- YPtMg (P-62m, 9 atoms per cell, Guinier powder X-ray diffraction): unit cell volume (lab-measured) 188.4 Å³
- Y2V2O7 (Fd-3m, Z = 8, X-ray diffraction): unit cell volume (lab-measured) 1004 Å³
- MnGa2O4 (spinel, Fd-3m, Z = 8, partly inverse, Mn0.80Ga0.20 on tetrahedral sites): unit cell volume (lab-measured) 600.1 Å³
- K7Cs6 (P63/mmc, 26 atoms per cell): unit cell volume (lab-measured) 2352 Å³